HSE06 gives a neutral Sc vacancy in Sc2MnS4 (space group Fd-3m) (28-atom cell) (remark: not the ground state) a calculated largest energy gap near the Fermi level of 1.191 eV, a calculated E<sub>gap</sub> (HOMO-LUMO) of 0.000 eV, a total spin moment per cell of 17 Bohr magnetons and a largest on-site spin moment of 4.424 Bohr magnetons.
mBEEF gives H<sub>3</sub>NO<sub>6</sub>Sr<sub>2</sub> (space group P-62m) a calculated largest energy gap near the Fermi level of 3.237 eV and a calculated E<sub>gap</sub> (HOMO-LUMO) of 3.237 eV.
GW (G0W0 from r2SCAN) gives a substitutional Co impurity (site 2 of 2) in elemental sulfur (S) (space group P3<sub>2</sub>) (site fraction 1/27) a calculated largest energy gap near the Fermi level of 2.011 eV and a calculated E<sub>gap</sub> (HOMO-LUMO) of 2.011 eV. Experiment gives undoped S (orthorhombic, Fddd) a band gap of 2.6 eV.
DD-RSH-CAM gives a neutral Br-site vacancy in TlI-type thallous bromide (calculated in a cell of 24 atoms) a calculated largest energy gap near the Fermi level of 1.909 eV, a calculated E<sub>gap</sub> (HOMO-LUMO) of 0.500 eV, a total spin moment per cell of 0.989 Bohr magnetons and a largest on-site spin moment of 0.099 Bohr magnetons. In the lab, undoped TlBr (cubic, Pm-3m) shows a band gap of 2.68 eV (298 K).
HSE06 gives F<sub>7</sub>InSc<sub>2</sub> (space group Cmmm) a calculated largest energy gap near the Fermi level of 4.947 eV and a calculated E<sub>gap</sub> (HOMO-LUMO) of 4.947 eV.
HSE06 predicts that Zr replacing Sc (site 3 of 3) in Al<sub>3</sub>In<sub>2</sub>N<sub>8</sub>Sc<sub>3</sub> (space group R3m) (doped with 11.1% zirconium) has a calculated largest energy gap near the Fermi level of 1.441 eV and a calculated E<sub>gap</sub> (HOMO-LUMO) of 0.000 eV.
r2SCAN predicts that Co replacing Ag in AgGaO<sub>4</sub>Zn<sub>2</sub> (space group I-42m) (site fraction 1/4) (remark: doubtful: the moment doesn't fit the electron count, so bands are partly filled on this k-mesh) has a calculated largest energy gap near the Fermi level of 0.225 eV and a calculated E<sub>gap</sub> (HOMO-LUMO) of 0.000 eV.
MGGAC gives magnesium dicarbide (MgC<sub>2</sub>) (space group P4<sub>2</sub>/mnm) a calculated largest energy gap near the Fermi level of 3.252 eV and a calculated E<sub>gap</sub> (HOMO-LUMO) of 3.252 eV.
PBEsol0 gives a neutral S-site vacancy in CdHg<sub>3</sub>S<sub>2</sub>Te<sub>2</sub> (space group Amm2) (calculated in a cell of 32 atoms) a calculated largest energy gap near the Fermi level of 1.491 eV and a calculated E<sub>gap</sub> (HOMO-LUMO) of 1.491 eV.
HSE06 predicts that Mg11MnB4N12 (space group Cm) (close pair) has a calculated largest energy gap near the Fermi level of 0.790 eV, a calculated E<sub>gap</sub> (HOMO-LUMO) of 0.790 eV, a total spin moment per cell of 8 Bohr magnetons and a largest on-site spin moment of 4.078 Bohr magnetons.
r2SCANh predicts that AlLiPdZr (space group F-43m) has a calculated largest energy gap near the Fermi level of 1.326 eV and a calculated E<sub>gap</sub> (HOMO-LUMO) of 1.326 eV.
DD-PBE0 predicts that neutral interstitial C in ilmenite cadmium metastannate (calculated in a cell of 40 atoms) has a calculated largest energy gap near the Fermi level of 2.445 eV and a calculated E<sub>gap</sub> (HOMO-LUMO) of 1.040 eV. As measured, undoped CdSnO3 (ilmenite, R-3) has a band gap of 3.07 eV.
DD-RSH-CAM gives Se replacing Sn in 4H-stannic sulfide (doped with 12.5% selenium) a calculated largest energy gap near the Fermi level of 2.099 eV and a calculated E<sub>gap</sub> (HOMO-LUMO) of 2.099 eV. Measurements on undoped SnS2 (4-layer polytype, P63mc) find a band gap of 2.22 eV (optical absorption).
HSE06+D3(BJ) gives SbP5 (space group Cm) (remark: doubtful) a calculated largest energy gap near the Fermi level of 0.315 eV and a calculated E<sub>gap</sub> (HOMO-LUMO) of 0.315 eV.
HSE06 predicts that Li substituting for B (6-fold site) in alpha-B (space group R-3m) (1 in 48) has a calculated largest energy gap near the Fermi level of 0.798 eV and a calculated E<sub>gap</sub> (HOMO-LUMO) of 0.798 eV. Measurements on undoped B (β, R-3m) find a band gap of 1.5 eV (300 K).
LAK predicts that Ge<sub>11</sub>Sn (space group P-4m2) has a calculated largest energy gap near the Fermi level of 0.438 eV and a calculated E<sub>gap</sub> (HOMO-LUMO) of 0.438 eV.